- intermetallic URu2Zn (P4/mmm): r2SCAN meta-GGA site magnetic moment (max.) 0.53 μ_B, μ_0M_s 0.06 T, absolute spin polarisation at the Fermi level 53 %, energy advantage of parallel spin alignment over the best alternative arrangement 9 meV per magnetic atom
- C2O6V (P21/c): r2SCAN+U calculated min. direct gap 1.20 eV
- non-crystalline Se-Sb (35 at.% Sb, balance Se): r2SCAN+rVV10 volumetric mass density 5.133 g/cm3, ΔEf -0.145 eV atom⁻¹
- potassium yttrium niobium oxide (K2YNb5O15) (Cmmm): r2SCAN meta-GGA shear modulus G 89.5 GPa, Young's modulus 230 GPa, Poisson's coefficient ν 0.28, ρ_calc 4.69 g/cm3, incompressibility K 177 GPa, universal anisotropy index A^U 0.65
- scandium telluride (ScTe) (P4/nmm): r2SCAN+SOC volume 25.7 Å³ per atom [experiment: ScTe (P63/mmc): volume = 24.71 Å³/atom (293 K, diffraction)]
- PbBiVO5 (P-1): r2SCAN meta-GGA shear modulus G 17.6 GPa, Young's modulus 42.3 GPa, Poisson's coefficient ν 0.20, ρ_calc 7.03 g/cm3, incompressibility K 12.6 GPa, universal anisotropy index A^U 11
- intermetallic TiNi2Cu (P4/mmm): r2SCAN meta-GGA unit cell dimension a 3.040 angstrom, lattice constant c 5.195 angstrom, ρ_calc 7.916 g/cm3, ⟨dNN⟩ 2.503 angstrom, smallest interatomic separation 2.494 angstrom
- CaIrF6·2H2O (P21/c): r2SCAN shifted to the HSE06 gap calculated onset–gap separation (E_onset − E_gap) 0.06 eV, E_onset (direct absorption, α = 10/μm) 5.86 eV, absorption coefficient at 589 nm from direct transitions 0.00 per μm, photovoltaic efficiency limit of a 0.5 μm film from direct optical transitions 6.6 %
- Ba8Nb7O24 (P3m1): r2SCAN meta-GGA shear modulus G 58 GPa
- sodium silver fluoride (NaAgF5) (C2/c): r2SCAN meta-GGA hyperbolic window width 3.10 eV, mean imaginary dielectric constant ε₂ due to interband transitions at wavelengths of 800 to 2500 nm 0.13
- GeO8Sr6 (Fm-3m), T = 300 K: r2SCAN meta-GGA median heat-carrier MFP 51 nm, median group speed of heat-conducting phonon modes 3.2 km s⁻¹, median τ of heat-carrying phonons 13 ps
- Bi2CuPtO6 (P21/c): r2SCAN meta-GGA m*_DOS (electrons) 7.6 m_e, 300 K effective density of conduction-band states NC 5.3e+20 cm^-3, energy difference from the first conduction band to the next with the same spin 0.00 eV, valence-band hole effective mass 2.9 m_e, density of states effective mass of holes 3.6 m_e, valence-band effective DOS at room temperature 1.7e+20 cm^-3